MACE-MPA-0 (machine-learned potential) gives Co2NiAg3 [P3m1] (-1% biaxial strain in the (0001) plane) a volume of 14.5 Å³/atom.
r²SCAN+rVV10 with HSE06 band edges gives a Se-for-Cl substitution in CdC₄N₂H₄Cl₂ [C2/m, #12] (in equilibrium with the phases into which the crystal would decompose) a formation energy with Fermi level at valence band top (charge +2) of 0.61 eV, a formation energy with Fermi level at valence band top (charge +1) of 0.39 eV, a formation energy with Fermi level at valence band top (charge 0) of 1.86 eV and a formation energy with Fermi level at valence band top (charge -1) of 4.30 eV.
PBEsol predicts that AlB₇Sb₈ [Imm2, #44] (remark: doubtful: the gap is so narrow that the bands may be inverted) has an electron effective mass of 0.23 m_e.
r²SCAN predicts that CaTiN2 [Pmmn] has a mean Bader basin volume (Ca) of 13.0 Å³, a mean Bader basin volume (Ti) of 7.8 Å³ and a mean Bader basin volume (N) of 16.3 Å³.
r²SCAN gives In2AsP [P-4m2] a bulk modulus of 63 GPa.
r²SCAN+rVV10 gives F4̄3m CuBr(100)/R3̄ La₄Ti₃O₁₂(101̄4) a work of separation of 0.80 J/m², a shortest distance across of 1.86 Å and an interface dipole of 2.10 eV.
r²SCAN+rVV10 with HSE06 band edges predicts that the R3̄m LiRhO₂(101̄4)/P4̄m2 InGaAs₂(001) [zincblende (100)] interface has a valence offset (film less substrate) of -1.32 eV and a conduction offset (film less substrate) of 1.50 eV.
r²SCAN+U predicts that the potassium sodium vanadium fluoride K₂NaVF₆ [R3̄m, #166] (remark: has imaginary modes) has a most imaginary phonon frequency of -40 cm-1, a highest phonon frequency of 600 cm-1 and a highest longitudinal phonon frequency at gamma of 600 cm-1.
Boltzmann equation in the hybrid HSE06 gives alumotantite (aluminum tantalate) (temperature: 300) a mean lattice thermal conductivity at 300 K by the Boltzmann equation in HSE06 of 11.22 W/(m K), a lattice thermal conductivity in HSE06 at 300 K in the worst direction of 7.50 W/(m K), a ratio of the best direction's lattice thermal conductivity to the worst's at 300 K by the Boltzmann equation in HSE06 of 1.83, a mean width of the phonons, as a share of their frequency, at 300 K by the Boltzmann equation in HSE06 of 1.25 % and a share of the lattice thermal conductivity that is tunnelling between modes at 300 K by the Boltzmann equation in HSE06 of 5.78 %. In the lab, AlTaO4 (C2/m) shows a thermal conductivity of 3.9 W/(m K) (polycrystal, 94.5% dense, 298 K, laser flash with DSC heat capacity).
r²SCAN + spin-orbit coupling gives electrons in BaMg2Si2 [I4/mmm] (remark: The undoped crystal's own electrons and holes change the coefficient by 10 μV/K or more up to 10²¹ per cm³ at 300 K, up to 10²¹ at 600 K and up to 10²¹ at 900 K, and the second set's often at heavier doping and lower temperature too. Those values, of which some even have their sign reversed, hang on the overlap, and on giving electrons and holes the same relaxation time. r2SCAN can close a real gap. HSE06 gives these bands no gap) a highest power factor over relaxation time (300 K) of 4.4 ×10¹⁰ W/(m K² s), a highest power factor over relaxation time (600 K) of 20 ×10¹⁰ W/(m K² s) and a highest power factor over relaxation time (900 K) of 36 ×10¹⁰ W/(m K² s).
r²SCAN predicts that ordered ScIn₀.₂Al₀.₈ [P4/mmm, #123] has a states at the Fermi level of 0.39 per eV per atom.
r²SCAN gives ZnSiAsP [I2₁2₁2₁, #24] a theoretical least direct gap of 1.49 eV.
r²SCAN predicts that the scandium titanium selenide Sc₆TiSe₈ [Fm3̄m, #225] has a log moment slope with log volume of 0.16 and a hydrostatic bulk modulus of 78.9 GPa.
r²SCAN predicts that the barium bismuth oxide Ba₂Bi₂O₅ [P2₁/c, #14] has an elastic constant (C46) of -8.5 GPa.
HSE06+D3 predicts that CdI2-type germanium disulfide has a theoretical least direct gap of 2.11 eV, a density of 4.04 g/cm³ and an energy above competing phases of 93 meV/atom. As measured, GeS2 (β (low-temperature form)) has a density of 2.99 g/cm³.
r²SCAN predicts that the Sr-Au-Ga-Sn compound Sr₂Au₄Ga₃Sn [P4̄m2, #115] has a states at Fermi level with spin-orbit coupling of 0.39 per eV per atom.